Computed values

TiW3 (space group Fm-3m), (110) surface, 4.4 Å film | HSE06 | density of states within about 0.2 eV of the Fermi level 0.891 states/eV per atom
MgMoN2 (space group P63/mmc) | HSE06+SOC | undoped Seebeck coefficient (c, 900 K) 786 μV/K
Mo3Mn3N (space group Fd-3m) | r²SCAN | site moments (Mo) -0.20 μB
Bi2Ge3S6 (space group R3m, no. 160) | r²SCAN+SOC (remark: The undoped crystal's own electrons and holes change the coefficient by 10 μV/K or more up to 10²¹ per cm³ at 300 K, up to 10²¹ at 600 K and up to 10²¹ at 900 K, and the second set's often at heavier doping and lower temperature too. Those values, of which some even have their sign reversed, hang on the overlap, and on giving electrons and holes the same relaxation time. r2SCAN can close a real gap. HSE06 gives these bands no gap) | undoped conductivity over relaxation time (a, 300 K) 51 ×10¹⁸ per Ω m s | undoped conductivity over relaxation time (a, 600 K) 48 ×10¹⁸ per Ω m s | undoped conductivity over relaxation time (a, 900 K) 46 ×10¹⁸ per Ω m s
LuB2C2 (space group P4/mbm, no. 127) | r²SCAN | phonon-limited resistivity at 300 K 19 μΩ cm
Mg3CdTe4 (space group P-43m, no. 215) | r²SCAN | Frohlich binding (hole) 34 meV | Frohlich binding (electron) 16 meV
Y2CoIrH12 (space group R-3m, no. 166) | Meep, on r²SCAN with the gap of HSE06 | wire-grid extinction ratio at 193 nm 35.2 dB | wire-grid transmittance at 193 nm 24 %
YBi2O4Cl (space group P4/mmm), electrons | r²SCAN+SOC | Seebeck coefficient at 300 K (doping 1e+18 per cm³) -350 μV/K | Seebeck coefficient at 300 K (doping 1e+19 per cm³) -166 μV/K | Seebeck coefficient at 300 K (doping 1e+20 per cm³) -48 μV/K
CaIrF6 (space group C2/m, no. 12) | r²SCAN | mean Bader charge (Ca) 1.72 e | mean Bader charge (Ir) 2.23 e | mean Bader charge (F) -0.66 e
CsZnScF6 (space group P312) | DSH | calculated smallest direct gap 12.30 eV
Ti3C2Se (space group P6_3/mmc, no. 194) | r²SCAN | shear modulus 143 GPa | Young's modulus 344 GPa
WRhNi4 (space group F-43m, no. 216) | PBEsol | bulk modulus 283 GPa
Sr4SbAsO (space group I4mm, no. 107) | r²SCAN+rVV10 | quadrupole coupling size (As) 25.2 MHz | highest NQR line (As) 12.6 MHz | field gradient Vzz (O) 2.99 ×10²¹ V/m² | field gradient's asymmetry (O) 0.00 | quadrupole coupling size (O) 1.85 MHz | highest NQR line (O) 0.555 MHz
Hg4BiSb7 (space group P3m1) | MACE-MPA-0 (machine-learned potential) | energy of formation 0.0 eV/atom
MnN4H8Cl2 (space group C2/m) | r²SCAN+rVV10 | volume 10 Å³/atom; vs experimental value: volume 10.02 Å³/atom (diffraction)
Ni3PtGa4 (space group R3, no. 146) | r²SCAN | volume 13 Å³/atom
hexagonal MoS2 (0001) on top of Y6WO12 (11-20) | r²SCAN+rVV10 with HSE06 band edges | valence offset (film less substrate) -0.0319 eV | conduction offset (film less substrate) -3.00 eV
Cu2MgTe3 (space group P2_1/m, no. 11) | r²SCAN+rVV10 | mean Bader charge (Cu) 0.06 e | mean Bader charge (Mg) 1.62 e | mean Bader charge (Te) -0.58 e
Sc2AsTe (space group R-3m) | r²SCAN | resistivity times mean free path along worst axis 36.9 ×10⁻¹⁶ Ω m²
Ba4Zr3TiO12 (space group I4mm, no. 107), Ti 2p photoelectron line, reference: titanium, in space group 194 | r²SCAN | binding energy from the valence band top 455.60 eV | binding energy shift 1.80 eV | initial state part of the shift -0.06 eV | screening part of the shift 1.85 eV
Cd3SbCl3 (space group Pm-3m, no. 221) | PET-OMat-S (machine-learned potential) | longitudinal speed of sound in a polycrystal 3.555 km/s | transverse speed of sound in a polycrystal 1.871 km/s | elastic Debye temperature 206.7 K
B1 lutetium monoselenide, (100)-oriented surface, outermost layer LuSe, subsurface LuSe | r²SCAN | tensile surface stress averaged over directions 4.4 N/m
magnesium orthosilicate (space group Cmc2_1, no. 36), phosphorus on the silicon site | r²SCAN with HSE06 band edges | zero phonon line (hole capture at charge -1) 4.33 eV | relaxation energy (hole capture at charge -1) 1.89 eV | mean phonon energy (hole capture at charge -1) 69 meV | lower bound on the Huang Rhys factor (hole capture at charge -1) 27.5 | emission peak if radiative (hole capture at charge -1) 2.44 eV
CsC2N7O6 (space group P-1, no. 2) | r²SCAN | elastic constant (C24) 0.1 GPa | elastic constant (C25) -0.4 GPa | elastic constant (C26) 0.5 GPa | elastic constant (C34) -0.5 GPa | elastic constant (C35) -0.1 GPa | elastic constant (C36) -0.9 GPa
TiNbAlC (space group P63mc) | r²SCAN (remark: metallic, and in good metals electrons carry most of the heat) | electronic thermal conductivity by Wiedemann Franz at 300 K 39 W/(m K) | bulk over shear modulus 1.35 | longitudinal sound speed 7.97 km/s | transverse sound speed 4.87 km/s | mean sound speed 5.38 km/s | Debye temperature 662 K | minimum lattice thermal conductivity 1.7 W/(m K)
Sc3SiN (space group Cmcm, no. 63) | r²SCAN (remark: metallic, and in good metals electrons carry most of the heat) | bulk over shear modulus 1.38 | longitudinal sound speed 7.94 km/s | transverse sound speed 4.82 km/s | mean sound speed 5.32 km/s | Debye temperature 623 K | minimum lattice thermal conductivity 1.5 W/(m K)
CaMnRhGe2 (space group I-4m2, no. 119) | r²SCAN | quadrupole coupling size (Mn) 10.5 MHz | highest NQR line (Mn) 2.84 MHz | field gradient Vzz (Rh) -1.57 ×10²¹ V/m² | field gradient's asymmetry (Rh) 0.99 | field gradient Vzz (Ge) 5.88 ×10²¹ V/m² | field gradient's asymmetry (Ge) 0.83
gillespite I (BaFeSi4O10) | PBE0 | bulk modulus 88 GPa; vs experimental value: bulk modulus 62 GPa (gillespite I (tetragonal), single crystal, isothermal, static compression)
Ti6InSb (space group Pm-3, no. 200) | r²SCAN | colour CIELAB (L*) 79 | colour CIELAB (a*) -1 | colour CIELAB (b*) 3 | colour CIELAB (C*) 3
ZrTaSi (space group I4/mmm, no. 139) | PBEsol | resistivity times mean free path, ρλ (mean over directions) 14.53 10⁻¹⁶ Ω m² | resistivity times mean free path, ρλ (in the basal plane) 12.75 10⁻¹⁶ Ω m² | resistivity times mean free path, ρλ (along c) 20.17 10⁻¹⁶ Ω m² | energy relative to the P4/nmm structure -6.33 meV/atom | Poisson's ratio (Hill average) 0.324
C15 NbCo2 | BLYP | energy of formation -0.1 eV/atom; vs experimental value: formation enthalpy -13.7 kcal/mol (298 K)
Zn5Te4S (space group Imm2, no. 44) | r²SCAN+rVV10 | vibrational free energy (50 K) 26 meV/atom | vibrational free energy (100 K) 20 meV/atom | vibrational free energy (298 K) -39 meV/atom | vibrational free energy (600 K) -189 meV/atom | vibrational free energy (1000 K) -448 meV/atom